First-principles data

We ran r2SCAN+rVV10 shifted to the HSE06 gap on GdCsTeSe in No. 186 and found that its refractive index at 589 nm (across c) is 2.77 and its refractive index at 589 nm (along c) is 2.55.
When NbFeO3F in No. 11 is calculated with r2SCAN+U shifted to the HSE06 gap, the refractive index at 589 nm (perpendicular to the bc plane) is 2.02, the refractive index at 589 nm (along b) is 2.08 and the refractive index at 589 nm (along c) is 2.21.
We ran r2SCAN shifted to the HSE06 gap on CrZn2MgN4 in No. 31 and found that its refractive index at 589 nm (along a) is 2.96, its refractive index at 589 nm (along b) is 3.15 and its refractive index at 589 nm (along c) is 3.16.
When Tl2MnBr3F in Immm is calculated with r2SCAN+U+rVV10 shifted to the HSE06 gap, the refractive index at 589 nm (along a) is 2.19, the refractive index at 589 nm (along b) is 2.29 and the refractive index at 589 nm (along c) is 2.26.
We ran r2SCAN shifted to the HSE06 gap on BiAgBa2O6 in No. 12 and found that its refractive index at 589 nm (at 9° from a) is 2.90, its refractive index at 589 nm (along b) is 3.21 and its refractive index at 589 nm (nearly perpendicular to the ab plane) is 3.50.
When Mn2Ca3O6 in No. 139 is calculated with r2SCAN+U shifted to the HSE06 gap, the refractive index at 589 nm (across c) is 2.14 and the refractive index at 589 nm (along c) is 2.05.
When LGBO in No. 14 is calculated with r2SCAN shifted to the HSE06 gap, the refractive index at 589 nm (at 23° from c) is 1.59, the refractive index at 589 nm (along b) is 1.64 and the refractive index at 589 nm (at 38° from a) is 1.64.
We ran r2SCAN shifted to the HSE06 gap on potassium peroxochromate in No. 121 and found that its refractive index at 589 nm (across c) is 1.80 and its refractive index at 589 nm (along c) is 1.83. Experimentally, it has a refractive index of 1.774 (powder, at 589 nm, in the basal plane, grain immersion in white light) and a refractive index of 1.73 (powder, at 589 nm, along c, grain immersion in white light).
We ran r2SCAN+U shifted to the HSE06 gap on CaVB2O6 in No. 2 and found that its refractive index at 589 nm (at 41° from c) is 1.86, its refractive index at 589 nm (at 49° from c) is 2.00 and its refractive index at 589 nm (at 29° from a) is 2.09.
We ran r2SCAN+U shifted to the HSE06 gap on CeSc(BO3)2 in R-3 and found that its refractive index at 589 nm (across c) is 1.78 and its refractive index at 589 nm (along c) is 1.73.
We ran r2SCAN shifted to the HSE06 gap on Ti7Ca2O16 in No. 148 and found that its refractive index at 589 nm (across c) is 2.38 and its refractive index at 589 nm (along c) is 2.48.
We ran r2SCAN shifted to the HSE06 gap on yttrium indium oxide in No. 167 and found that its refractive index at 589 nm (across c) is 2.06 and its refractive index at 589 nm (along c) is 1.96.